Calculated properties

With r2SCAN+rVV10, we obtain for BiIn2S4 [Imma] (remark: has imaginary modes; without LO-TO splitting) an ω_max(Γ) of 292 cm^-1.
With PBEsol, we obtain for MoNi2 [Cmcm] (remark: without LO-TO splitting) an ω_max(Γ) of 283 cm^-1.
With LDA, we obtain for NbPt4 [I4/m] (remark: without LO-TO splitting) an ω_max(Γ) of 187 cm^-1.
With HISS, we obtain for Ti3ReNi2 [P4/mmm] (remark: without LO-TO splitting) an ω_max(Γ) of 368 cm^-1.
As measured, unstrained MoP (P-6m2) has a highest zone-centre phonon of 409 cm⁻¹ (single crystal, Raman at room temperature). With HSE06, we obtain for molybdenum phosphide [P-6m2] (+1% equibiaxial strain in (11-20)) (remark: without LO-TO splitting) an ω_max(Γ) of 415 cm^-1.
Calculations on Li2Cu2TeO6 [C2/m] with r2SCAN (remark: without LO-TO splitting) yield an ω_max(Γ) of 686 cm^-1.
With r2SCAN, we obtain for Cd3Zn3S2Te4 [Cm] (remark: without LO-TO splitting) an ω_max(Γ) of 277 cm^-1.
Calculations on FrBe2BO3F2 [R32] with PBEsol (remark: without LO-TO splitting) yield an ω_max(Γ) of 1280 cm^-1.
With Stillinger-Weber (force field), we obtain for CdHg2Zn2Se5 [R3m] (+3.6% biaxial strain in the (0001) plane) (remark: without LO-TO splitting) an ω_max(Γ) of 302 cm^-1.
With PBEsol, we obtain for Li2Ta2SeTe3 [P3m1] (remark: without LO-TO splitting) an ω_max(Γ) of 361 cm^-1.
Calculations on Bi3In3S8 [R-3m] with r2SCAN+rVV10 (remark: has imaginary modes; without LO-TO splitting) yield an ω_max(Γ) of 284 cm^-1.
Experiment gives PtS2 (P-3m1) a highest zone-centre phonon of 343 cm⁻¹ (film, Raman). With PET-MAD, harmonic, on a structure that the potential relaxed and DFT didn't, we obtain for 1T-PtS2 [P-3m1] (remark: without LO-TO splitting) an ω_max(Γ) of 339 cm^-1.
Calculations on BaCoV2O8 [P-3] with r2SCAN+U (remark: without LO-TO splitting) yield an ω_max(Γ) of 939 cm^-1.
Calculations on SrLaAg2Sb2 [P-3m1] with HSE06 (remark: without LO-TO splitting) yield an ω_max(Γ) of 166 cm^-1.
With vdW-DF2, we obtain for IrPt [Pm-3m] (remark: without LO-TO splitting) an ω_max(Γ) of 111 cm^-1.
With HSE06, we obtain for L12 AgCu3 [Pm-3m] (on the lattice of PdCu3) (remark: without LO-TO splitting) an ω_max(Γ) of 234 cm^-1.
With MACE-MPA-0 (machine-learned potential), we obtain for Ti2In [P63/mmc] (remark: without LO-TO splitting) an ω_max(Γ) of 233 cm^-1.
Calculations on Heusler MnCo2Sn (applied [110]–[001] shear of +3.38%) with HSE06 (remark: doubtful; without LO-TO splitting) yield an ω_max(Γ) of 242 cm^-1.
In the lab, Si (diamond cubic, Fd-3m) shows a highest zone-centre phonon of 520 cm⁻¹ (single crystal, micro-Raman). With GFN1-xTB (tight binding), we obtain for silicon [C2/m] (remark: without LO-TO splitting) an ω_max(Γ) of 464 cm^-1.
With PBEsol, we obtain for RbKPb2P2 [P3m1] (remark: without LO-TO splitting) an ω_max(Γ) of 275 cm^-1.
With r2SCAN, we obtain for vanadium diboride [R-3m] (uniaxially strained by -0.8% along [0001]) (remark: without LO-TO splitting) an ω_max(Γ) of 986 cm^-1.
Calculations on ScPtNiZn [I-4m2] with MACE-MPA-0 (machine-learned potential) (remark: without LO-TO splitting) yield an ω_max(Γ) of 252 cm^-1.
With LDA, we obtain for SnBi4Se7 [P-3m1] (remark: without LO-TO splitting) an ω_max(Γ) of 180 cm^-1.
With vdW-DF-cx, we obtain for L12 FePd3 [Pm-3m] (remark: without LO-TO splitting) an ω_max(Γ) of 241 cm^-1.
With r2SCAN, we obtain for CsCl-type PdAl (remark: without LO-TO splitting) an ω_max(Γ) of 239 cm^-1.
With r2SCAN+D3(BJ), we obtain for C18H10Cl2 [P-1] (at 2 gigapascals) (remark: without LO-TO splitting) an ω_max(Γ) of 3220 cm^-1.
Calculations on BaGaAsO [P63mc] with r2SCAN (remark: without LO-TO splitting) yield an ω_max(Γ) of 637 cm^-1.
Calculations on LiZrNO [Pmmn] with SevenNet-l3i5+D3(BJ) (machine-learned potential) (remark: without LO-TO splitting) yield an ω_max(Γ) of 580 cm^-1.
Experimentally, unstrained CoSi (B20 cubic, P213) has a highest zone-centre phonon of 423.4 cm⁻¹ (single crystal, 40 K, inelastic neutron scattering). Calculations on CsCl-type cobalt monosilicide (-2.25% (001) biaxial strain, out-of-plane dimension fixed) with PBEsol (remark: without LO-TO splitting) yield an ω_max(Γ) of 321 cm^-1.
Calculations on TiHfS3Se [P3m1] with r2SCAN+rVV10 (remark: without LO-TO splitting) yield an ω_max(Γ) of 350 cm^-1.
Calculations on Li3LaAs2 [P-3m1] with optB88-vdW (remark: without LO-TO splitting) yield an ω_max(Γ) of 418 cm^-1.
Calculations on Sc4P2Se3 [C2/m] with SevenNet-0 (machine-learned potential) (remark: without LO-TO splitting) yield an ω_max(Γ) of 345 cm^-1.